| formula | symmetry | case | functional | result | experimental value |
|---|---|---|---|---|---|
| tetragonal Sc2Si2O7 | P43212, no. 96 | - | DFT-r2SCAN | shear modulus 92 GPa; Young's modulus 236 GPa | Sc2Si2O7 (beta (type C), C2/m): Young's modulus 229 GPa (ceramic, 300 K, nanoindentation) |
| tetragonal ZnBa2F6 | I4/mmm, no. 139 | mobile electrons | r²SCAN + spin-orbit coupling | Seebeck coefficient at 900 K (doping 1e+18 per cm³) -572 μV/K; Seebeck coefficient at 900 K (doping 1e+19 per cm³) -375 μV/K; Seebeck coefficient at 900 K (doping 1e+20 per cm³) -188 μV/K; Seebeck coefficient at 900 K (doping 1e+21 per cm³) -56 μV/K | - |
| film of SrHg(110) (Pm-3m) on RhTe(10-10) (P63/mmc) | - | - | r²SCAN+rVV10 | work of separation 1.75 J/m²; shortest distance across 3.16 Å; contact potential -2.01 eV | - |
| orthorhombic SnCaO3 | Imma, no. 74 | (101)-oriented surface, Ca-terminated, with 2 O beneath, from the bulk band edges | DFT-HSE06 | surface electron affinity 1.88 eV | - |
| AgFe(CO3)2 | R-3 | - | r²SCAN+U | nearest neighbours (C–O) 1.28 Å; nearest neighbours (Fe–O) 2.02 Å; nearest neighbours (Ag–O) 2.48 Å | - |
| monoclinic AcBa2KS4 | P2/m, no. 10 | - | r²SCAN+rVV10 | mean Bader basin volume (K) 20.3 Å³; mean Bader basin volume (Ba) 27.6 Å³; mean Bader basin volume (Ac) 25.9 Å³; mean Bader basin volume (S) 37.0 Å³ | - |
| fcc Ar | - | - | HSE06+D3 | density 1.560 g/cm³; mean distance to the nearest neighbour 3.918 Å; lattice constant a 5.541 Å; shortest distance from Ar to another atom 3.918 Å | density 1636 kg/m³ (solid), a = 5.31 Å (fcc, 4 K) |
| tetragonal GaIr2TiLa | I-4m2, no. 119 | - | DFT-PBEsol | volume 18.9 Å³/atom | - |